First-principles data

Calculations on tetragonal Ba4SbPO (#107) with r²SCAN with spin–orbit coupling (remark: The undoped crystal's own electrons and holes change the coefficient by 10 μV/K or more up to 10¹⁸ per cm³ at 900 K, and the second set's often at heavier doping and lower temperature too. Those values hang on the gap, and on giving electrons and holes the same relaxation time. r2SCAN usually makes a gap too narrow. HSE06 gives these bands a gap of 1.07 eV) yield an a-axis Seebeck coefficient αa (undoped, T = 600 K) of -154 μV K⁻¹, an a-axis Seebeck coefficient αa (undoped, T = 900 K) of -161 μV K⁻¹, an intrinsic Seebeck coefficient along the c axis at 600 K of -188 μV K⁻¹ and an intrinsic Seebeck coefficient along the c axis at 900 K of -139 μV K⁻¹.
Calculations on orthorhombic Ag2GeTe2Se (#36) with r²SCAN with spin–orbit coupling (remark: The undoped crystal's own electrons and holes change the coefficient by 10 μV/K or more up to 10¹⁸ per cm³ at 300 K, up to 10¹⁹ at 600 K and up to 10²⁰ at 900 K, and the second set's often at heavier doping and lower temperature too. Those values, of which some even have their sign reversed, hang on the gap, and on giving electrons and holes the same relaxation time. r2SCAN usually makes a gap too narrow. HSE06 gives these bands a gap of 0.53 eV) yield a σ/τ (undoped, 300 K) of 0.070 ×10¹⁸ per Ω m s, a σ/τ (undoped, 600 K) of 0.72 ×10¹⁸ per Ω m s and a σ/τ (undoped, 900 K) of 1.8 ×10¹⁸ per Ω m s.
With r2SCAN, we obtain for tetragonal Zr3VFe4 (#123) a ratio of absorption cross-section to particle volume for a small sphere suspended in water at wavelengths of 400 to 700 nm of 13 μm²/μm³ and a ratio of absorption cross-section to particle volume for a small sphere suspended in water at wavelengths of 700 to 1350 nm of 5.6 μm²/μm³.
Calculations on monoclinic CaCoF5 (#14) with r²SCAN+U yield a n(Co 3d) per atom summed over filled states of 6.6, a centre of gravity of the occupied Co 3d states with respect to the top of the valence band of -4.26 eV, a n(F 2p) per atom summed over filled states of 5.7 and a centre of gravity of the occupied F 2p states with respect to the top of the valence band of -2.02 eV.
With PET-OMAD-S (machine-learned potential), we obtain for monoclinic In2SSe2 (#8) a frequency of the lowest Γ-point optical mode (negative values denote imaginary frequencies) of 28.13 cm⁻¹.
Calculations on tetragonal Ru2CoPt4Cu (#123) with LDA yield a net spin moment of 0.38 μB per atom.
Calculations on cubic Y6Al2N (#225) with r2SCAN yield a 11 component of the elastic stiffness tensor in Voigt notation of 112 GPa, a 12 component of the elastic stiffness tensor in Voigt notation of 39.7 GPa and a 44 component of the elastic stiffness tensor in Voigt notation of 51.3 GPa.
Calculations on orthorhombic Sc3AlC3 (#51) with r2SCAN yield a dNN(C–C) of 1.32 Å, an Al–C nearest-neighbor distance of 2.00 Å and a Sc–C nearest-neighbor distance of 2.17 Å.
With optPBE-vdW, we obtain for the Pb_Mg defect in orthorhombic Mg2LaPd (#63) (1/12 substitution) a substitution energy E_sub of -0.25 eV.
With HSE06 with spin–orbit coupling, we obtain for BaAg2SnTeS3 (P1) a 900 K thermoelectric power (TEP) without doping of 47 μV K⁻¹.
Calculations on antiperovskite Ca3SnO (#221) (under an applied pressure of 1 GPa) with optB88-vdW yield a volume per atom of 22.0 Å^3/atom. As measured, Ca3SnO (Pm-3m) at ambient pressure has a volume of 22.59 Å³/atom (diffraction).
With r2SCAN, we obtain for rhombohedral La3RhO6 (#148) a valence-band hole effective mass within the ab plane of 10 m_0 and a hole eff. mass (c direction) of 9.7 m_0.
With r2SCAN, we obtain for CuIn3P2Se2 (P-4m2) a frequency of the lowest Γ-point optical mode (negative values denote imaginary frequencies) of 48.07 cm⁻¹, an average κL at 300 K of 9.915 W/mK, a 300 K lattice thermal conductivity (LTC) transverse to the c axis of 11.14 W/mK, a c-axis component of the lattice thermal conductivity tensor at 300 K of 7.465 W/mK and an orientation-averaged phonon thermal conductivity at 300 K for isotopically pure material of 9.970 W/mK.
Calculations on monoclinic WICl3 (#15) with r²SCAN+U+rVV10 yield a net spin moment of 0.00 μB per atom.
Calculations on Lu2O3(110)/tetragonal ZrO2(100) with r²SCAN+rVV10 yield an ideal work of separation (W_sep) of 3.24 J m⁻², a shortest distance across the interface of 2.08 Å and an interface dipole (ID) of -0.74 eV.
With HSE06 with spin–orbit coupling, we obtain for electron transport in monoclinic Au2B2SeS3 (#5) a Seebeck coefficient S at T = 900 K and doping concentration 1e+18 cm⁻³ of -513 μV K⁻¹, a Seebeck coefficient S at T = 900 K and doping concentration 1e+19 cm⁻³ of -319 μV K⁻¹ and a Seebeck coefficient S at T = 900 K and doping concentration 1e+20 cm⁻³ of -161 μV K⁻¹.
With r2SCAN, we obtain for tetragonal CaAl2SiN4(110) (#121) a surface energy of 1.92 J m⁻².
Calculations on hexagonal C4H12BrP (#186) with r²SCAN+rVV10 yield a G-modulus of 1.4 GPa, an elastic modulus (E) of 4.0 GPa, a Poisson's coefficient ν of 0.41, a density of 1.40 g/cm³, a bulk modulus (K) of 7.7 GPa and an elastic anisotropy index Aᵁ of 3.7.
Calculations on monoclinic FrCrP2S7 (#5) with r²SCAN+rVV10 shifted to the HSE06 gap yield a refractive index n for 589 nm light polarised normal to (001) of 2.21, a refractive index at 589 nm for light polarized along b of 2.38 and a refractive index n along [100] at λ = 589 nm of 2.44.
Calculations on Pr2Pt2In (P4/mbm) with r2SCAN yield an unscreened Drude ħω_p of 4.03 eV, a minimum unscreened plasma energy over polarizations of 3.85 eV, a lowest-energy plasmon of 10.22 eV, a −ε′/ε″ (633 nm) of 0.08, a total solar absorptance of an opaque surface of 41 % and a fraction of daylight transmitted by a 10-nm-thick film of 30 %.
With r2SCAN, we obtain for trigonal Mo2Cr (#164) a L* of 83, a CIE 1976 a* coordinate of 3, a yellowness (b*) of 4 and a chroma (C*ab) of 5.
With r²SCAN with spin–orbit coupling, we obtain for BaSr3Sb2O (I4mm) (remark: The undoped crystal's own electrons and holes change the coefficient by 10 μV/K or more up to 10¹⁸ per cm³ at 900 K, and the second set's often at heavier doping and lower temperature too. Those values hang on the gap, and on giving electrons and holes the same relaxation time. r2SCAN usually makes a gap too narrow. HSE06 gives these bands a gap of 1.13 eV) an intrinsic electrical conductivity in the a direction divided by the relaxation time at 600 K of 0.00063 ×10¹⁸ per Ω m s, an intrinsic electrical conductivity in the a direction divided by the relaxation time at 900 K of 0.022 ×10¹⁸ per Ω m s, a σc/τ (undoped, 600 K) of 7.6e-05 ×10¹⁸ per Ω m s and a σc/τ (undoped, 900 K) of 0.0027 ×10¹⁸ per Ω m s.
Calculations on rhombohedral Tl2SrSnCl6 (#146) with r²SCAN+rVV10 yield a n(Cl 3p) per atom summed over filled states of 5.6 and a centre of gravity of the occupied Cl 3p states with respect to the top of the valence band of -2.28 eV.
With r2SCAN, we obtain for cubic Ir3Ge7(110) (#229) (IrGe termination above Ge and, on the other side, Ge termination above IrGe2) a mean E_surf of 1.25 J m⁻² and an average tensile surface stress (τ11 + τ22)/2 of 0.8 N/m.